Computed values

formula; symmetry; case; experiment; theory; result
bixbyite indium sesquioxide; -; F interstitial defect adjacent to a H interstitial defect; -; HSE06; "transition level ε(1+/0) measured from the VBM 0.29 eV; transition level ε(1+/0) measured down from the CBM 2.31 eV"
F2O4SbTa; P3_2; -; -; r2SCAN; formation energy -2.5 eV per atom
H6NaOsSc; F-43m; at a pressure of 8 GPa; -; LDA; lowest optical-branch frequency at the BZ center (negative for an imaginary mode) 220.6 cm^-1
Pm-3m SmRh(111) on P63/mmc Co(0001); -; -; -; r2SCAN+rVV10; "work of separation 3.36 J/m²; shortest interatomic distance across the interface 2.53 Å; work function difference (SmRh minus Co) -1.27 eV"
RbHSO4; P21/c; -; RbHSO4 (orthorhombic): formation enthalpy = -273.7 kcal/mol; r2SCAN; formation energy -1.7 eV per atom
InGaB2N4; I-42m; at 4.5 GPa; -; PBEsol; "lowest optical-branch frequency at the BZ center (negative for an imaginary mode) 208.7 cm^-1; directionally averaged lattice thermal conductivity κL at room temperature 45.69 W m-1 K-1; in-plane (⊥ c) lattice thermal conductivity at room temperature 46.70 W m-1 K-1; κL,c(300 K) 43.69 W m-1 K-1; average lattice thermal conductivity of the isotopically pure crystal at room temperature 46.68 W m-1 K-1"
6H-carborundum; P6_3mc; -; -; PBEsol, with HSE06's band energies; "p-type weighted mobility μp(md*/m0)^(3/2) 370 cm²/Vs; μp in the basal plane of a uniaxial (tetragonal, trigonal or hexagonal) crystal 140 cm²/Vs"
MnO7P2Zn; P2_1/c; T/K = 300; -; r2SCAN+U; "cubic-to-harmonic force ratio in percent at classical thermal displacements 13; Γ_4ph as a percentage of Γ_total for heat-carrying phonons 14; Wigner coherence term as a percentage of total κL 20"
CaZrV2O8; I-4m2; element: O; -; an NMR calculation (GIPAW in r2SCAN-L); largest ¹⁷O CSA span 590 ppm
BaSn2BrF5; P4/nmm; -; -; r2SCAN; formation energy -2.8 eV per atom
Bi7Cl8O8Pb; P4mm; (001)-oriented surface; -; r2SCAN+rVV10; γ_surf 0.2 J/m²
AgCl6RbTe; P312; -; -; r2SCAN shifted to the HSE06 gap + SOC; "direct absorption edge (α = 1 μm⁻¹) 3.39 eV; calculated E_onset − Eg 0.06 eV; direct absorption edge (α = 10 μm⁻¹) 3.88 eV; direct absorption coefficient at 589 nm 0.00 per μm; η_max of an ideal 0.5 μm thick solar cell (direct transitions only) 1.7 %"
MgYZn; Pnma; -; -; r2SCAN; electronic DOS at the Fermi energy 0.47 per eV per atom
Cu3In2Mg; P-3m1; -; -; r2SCAN; formation energy 0.0 eV per atom
ScSn5; Cmmm; -; -; r2SCAN; "interband imaginary permittivity ε″ at 0.5 eV 135; interband imaginary permittivity ε″ at 0.75 eV 115; interband imaginary permittivity ε″ at 1 eV 68; interband imaginary permittivity ε″ at 1.25 eV 47; interband imaginary permittivity ε″ at 1.5 eV 38; interband imaginary permittivity ε″ at 2 eV 26"
Ir2Ge3; R-3c; -; -; r2SCAN; "average Bader volume of Ir 20.7 Å³; average Bader volume of Ge 16.2 Å³"
Ag6F5Se; C2/m; -; -; r2SCAN; "width of the hyperbolic frequency range 0.36 eV; interband ε2 averaged over 800–2500 nm 2.6"
foordite tin niobate; -; -; band gap = 2.4 eV; HSE06; "calculated minimum direct band gap 2.61 eV; calculated electronic band gap Eg with SOC included 2.48 eV"
LiCa3FeO6; R-3c; -; -; HSE06; calculated minimum direct band gap 2.88 eV
Cu2La8Rh; C2/m; -; -; r2SCAN; "interband imaginary permittivity ε″ at 3 eV 11; interband imaginary permittivity ε″ at 5 eV 5.2"
V2O5(001)/TbAsO4(100) junction; -; -; -; r2SCAN+rVV10; "work of separation 0.49 J/m²; shortest interatomic distance across the interface 2.50 Å; interface dipole -0.63 eV"
gadolinium orthosilicate (Gd2SiO5); C2/c; (20-1)-oriented surface, top layer O, then O, from the bulk band edges; -; HSE06; surface electron affinity χ 0.9 eV
(SF3)(BF4); I23; -; (SF3)(BF4) (Pnma): volume = 13.77 Å³/atom (diffraction); r2SCAN+rVV10; atomic volume 25 Å³ per atom
dibarium nitride (Ba2N); P-3m1; -; -; r2SCAN+rVV10; "absorption cross section per particle volume (C_abs/V) for a small sphere immersed in water, 400 to 700 nm 12 μm²/μm³; absorption cross section per particle volume (C_abs/V) for a small sphere immersed in water, 700 to 1350 nm 8.6 μm²/μm³"